Task: give the experimental result for RbMnF3 (Pm-3m, 5 atoms per cell).
Answer: unit cell volume 76.2 Å³

Task: give the experimental result for Sn3Pt2 (P63/mmc, Z = 2, diffraction).
Answer: unit cell volume 210.8 Å³

Q: What unit cell volume has been measured for Mg3As2 (Ia-3, 80 atoms per cell, diffraction)?
A: 1875 Å³.

Task: give the experimental result for GdP (Fm-3m, Z = 4).
Answer: unit cell volume 186.2 Å³